At the r2SCAN+rVV10 level, C6H5Cl2NO (P21/c) shows an electron mass parallel to the b-axis of 1.5 m_0 and a conduction-band effective mass at 19° from [101] of 1.8 m_0.
At the RPBE level, Th2Cu3K3S7 (Cmcm, orthorhombic) shows a mean atomic volume of 26 Å³ per atom. As measured, Th2Cu3K3S7 (Pbcn) has a volume of 23.32 Å³/atom (273 K, diffraction).
At the DFT-r2SCAN level, Os2LaB2 (Fddd, orthorhombic) shows an elastic stiffness C44 of 46.5 GPa, an elastic stiffness C55 of 73.1 GPa and an elastic stiffness C66 of 84.4 GPa.
At the PET-OMAD-S (machine-learned potential) level, CsPSSe2 (Immm) (-1.6% uniaxial strain along [100]) shows a lowest zone-center optical phonon frequency (negative if imaginary) of 16.01 cm^-1.
According to MACE-MPA-0 (machine-learned potential), Y8AlSb3Te4 (R-3m) has an arithmetic mean of the Voigt and Reuss shear moduli of 30.98 GPa, a modulus of elasticity (Hill average) of 78.17 GPa, an elastic tensor component C11 of 93.02 GPa, an elastic tensor component C12 of 29.05 GPa, an elastic tensor component C13 of 41.71 GPa and an elastic tensor component C33 of 81.16 GPa.
According to r2SCAN + SOC, HfCu2Te3 (C2/m, monoclinic) (remark: The undoped crystal's own electrons and holes change the coefficient by 10 μV/K or more up to 10¹⁹ per cm³ at 300 K, up to 10¹⁹ at 600 K and up to 10²⁰ at 900 K, and the second set's often at heavier doping and lower temperature too. Those values, of which some even have their sign reversed, hang on the gap, and on giving electrons and holes the same relaxation time. r2SCAN usually makes a gap too narrow. HSE06 gives these bands a gap of 0.41 eV) has a 300 K thermoelectric power (TEP) without doping of 64 μV/K and a 600 K thermoelectric power (TEP) without doping of 13 μV/K.
At the DFT-r2SCAN level, Ag6SbO6 (P-31c) shows a net spin magnetic moment including spin–orbit interaction of 0.98 μB per formula unit.
At the DFT-r2SCAN level, ZnIn4Se5 (P-3m1) shows a magnetization M of 0.0 μB/atom.
At the DFT-r2SCAN level, Pt3Co (I4/mmm, tetragonal) shows a lowest zone-center optical phonon frequency (negative if imaginary) of 100.3 cm^-1.
At the r2SCAN with HSE06 band edges level, Zn at the Cu position (Zn_{Cu}) in Cu3KTe2 (C2/m, monoclinic) (Wyckoff position 4i (0.09, 0, 0.41), at the chemical potential limit that most favours the defect) shows a charge-state +1 formation energy (EF at the VB maximum) of 0.49 eV, a charge-state 0 formation energy (EF at the VB maximum) of 1.22 eV and a charge-state -1 formation energy (EF at the VB maximum) of 2.06 eV.
According to rVV10, a two-dimensional (2D) nanosheet of BiSnSbTe4 (P2/m, monoclinic) (number of layers: 2) has an energy of cleavage of 0.4 J/m^2.
At the DFT-r2SCAN level, CuZr3Sc3Te2 (P-62m, hexagonal) shows a mean atomic volume of 21 Å³ per atom.
At the r2SCAN+rVV10 level, Pb3SBr4 (P21/m, monoclinic) shows a formation energy per atom of -1.0 eV per atom.
According to r2SCAN+U, CrKRb2OF5 (Fmm2, orthorhombic) has a calculated energy gap of 0.8 eV.
According to DFT-PBEsol, a (010) slab of ordered Mg0.4Cd0.6S (Imm2, orthorhombic) (10.2 Å thick film) has a VBM depth below vacuum of 5.9 eV.
At the HSE12s level, Cu15Co (P-6m2, hexagonal) shows a calculated energy gap of 0.0 eV.